Calculated properties

## ordered Mg0.2Zn0.8Te (P3m1)
G0W0 with spin-orbit coupling results
calculated E_gap: 2.29 eV

## RhTaO4 (P2/c)
HSE12s results
calculated E_gap: 2.73 eV

## CsYS2 (R3m)
LDA results
calculated E_gap: 1.98 eV

## CrO2 (chromium dioxide) (Pbca)
HSE06 results
calculated E_gap: 0.39 eV

## Li2GeV2SiO10 (Pm)
HSE06 results
calculated E_gap: 3.68 eV

## MgCd2ZnO4 (R3m)
sX-LDA results
calculated E_gap: 1.38 eV

## CaAg4Al2 (I4/mmm)
r2SCAN results
calculated E_gap: 0.00 eV

## Ag6P2Te7S (Pm)
HSE06 results
calculated E_gap: 0.75 eV

## V6MoCr (Cmmm)
r2SCAN results
calculated E_gap: 0.00 eV

## CdPbS2 (P4/mmm)
BLYP results
calculated E_gap: 0.00 eV

## Cs2ZnSnTe4 (I-42m), (100) slab, t_film = 9.0 Å
HSE12s+SOC results
calculated E_gap: 1.97 eV

## MgTa2O6 (magnesium tantalate) (P4_2/mnm), -4.5% biaxial strain parallel to (001)
DSH results
calculated E_gap: 5.66 eV
experiment: MgTa2O6 (P42/mnm): optical gap 4.28 eV (at an unstated temperature, from the absorption edge in transmission, on a single crystal)

## LiH (lithium hydride) (Fm-3m)
PBEsol+D3(BJ) results
calculated E_gap: 2.67 eV

## Co3GaC (Pm-3m)
SOGGA results
calculated E_gap: 0.00 eV

## CsPaAs2 (R-3m)
HSE06 results
calculated E_gap: 1.88 eV

## AuCuGa2O4 (P-6m2), under 8 GPa pressure
r²SCAN+D4 results
calculated E_gap: 0.74 eV

## SnO(SO4) (C2/c)
r2SCAN results
calculated E_gap: 3.74 eV

## HgTeS3 (P31)
r2SCAN results
calculated E_gap: 1.29 eV

## K3Cu2MgF9 (P4/mmm)
HSE06 results
calculated E_gap: 2.18 eV

## Tl2WCl2F4 (C2/m)
HSE06 results
calculated E_gap: 2.45 eV

## hexagonal lanthanum(III) oxide
PBE0 results
calculated E_gap: 6.03 eV
experiment: band gap 5.8 eV (hexagonal)

## ordered AlP0.6As0.4 (C2)
HSE06@PBE results
calculated E_gap: 2.18 eV

## RbKSiTeS2 (C2/m)
HSE06 results
calculated E_gap: 3.06 eV

## Tl2Sn(PO4)2 (P-3)
HSE06 results
calculated E_gap: 4.97 eV

## YAlSe3 (Cm)
HSE06 results
calculated E_gap: 2.03 eV

## NaTiO(PO4) (Pna21)
HSE06 results
calculated E_gap: 5.04 eV

## CsClF6 (R-3m), (11-20) surface, 8.6 Å film
SG4 results
calculated E_gap: 2.79 eV

## CsN3 (cesium azide) (P4/mmm)
DD-RSH-CAM results
calculated E_gap: 6.93 eV

## VH2P3O10 (P2_1/c)
HSE06 results
calculated E_gap: 3.38 eV

## C12H6MnN2O4 (C2/c)
HSE06 results
calculated E_gap: 2.71 eV

## CoSn3 (P2_1/m)
r2SCAN results
calculated E_gap: 0.00 eV
experiment: CoSn3 (phase not stated): band gap 0 eV (metallic, no gap)

## Hf2PtSi3 (Fmmm)
optPBE-vdW results
calculated E_gap: 0.00 eV